Simulation summary

Measurements on CsDyCdSe3 (Cmcm) find a band gap of 2.57 eV (single crystal, (010) face). At the HSE06 level, CsDyCdSe3 (space group Cmcm, #63) (remark: 4f levels left out) shows a calculated least direct gap of 3.12 eV.
At the r²SCAN+rVV10 level, Hf0.59Al0.24Ta0.17O1.96 glass (remark: a learned potential made the glass) shows a Cahill-Pohl minimum thermal conductivity at 300 K of 0.97 W/(m K), a Cahill-Pohl minimum thermal conductivity at high temperature of 1.1 W/(m K), a longitudinal speed of sound of 5.03 km/s and a transverse speed of sound of 2.62 km/s.
According to PET-OMAD-S (machine-learned potential), Ba2Y2S5 (space group Ima2, #46) has a volume of 29.5 Å³/atom.
According to r2SCAN, FrTl2In (space group P21/m, #11) has a width of hyperbolic range of 0.44 eV and a mean interband ε2 from 800 to 2500 nm of 28.
At the LDA level, spinel CdGa2O4 (space group Fd-3m) shows a volume of 11.2 Å³/atom.
At the r²SCAN+rVV10 level, Rb2TmYS4 (space group P2/m, #10) shows a hole mass (along b) of 0.63 m_e, a hole mass (along a) of 0.63 m_e and a hole mass (normal to the ab plane) of 4.5 m_e.
According to r2SCAN, Ti0.53Ta0.36Al0.11O2.12 glass (remark: a learned potential made the glass) has a static dielectric constant of 19.135.
According to r2SCAN, La2Zn3Al5 (space group P-4m2, #115) (remark: metallic, and in good metals electrons carry most of the heat) has a bulk over shear modulus of 1.54, a longitudinal sound speed of 5.35 km/s, a transverse sound speed of 3.15 km/s, a mean sound speed of 3.49 km/s, a Debye temperature of 382 K and a minimum lattice thermal conductivity of 0.87 W/(m K).
Experiment gives C4H16Cl4FeN2 (P21/c) at ambient pressure a volume of 11.92 Å³/atom (173 K, diffraction). At the r²SCAN+rVV10 level, C4H16Cl4FeN2 (space group P21/c, #14) (at 2 GPa) shows a volume of 9.7 Å³/atom.
According to r2SCAN, Ti2PtIn (space group P4/mmm, #123) has a width of hyperbolic range of 0.00 eV and a mean interband ε2 from 800 to 2500 nm of 32.
At the r²SCAN shifted to the HSE06 gap level, Sr3P2S8 (space group P-3m1, #164) shows a refractive index at 589 nm (across c) of 2.29 and a refractive index at 589 nm (along c) of 2.33.
At the PBEsol+DMFT at 600 K level, MnVO4 (space group Imma) shows a magnetic ions' share of the states at the poorer edge of the gap by DMFT, taken as 0 if there is no gap or a wide band sets it of 11 %.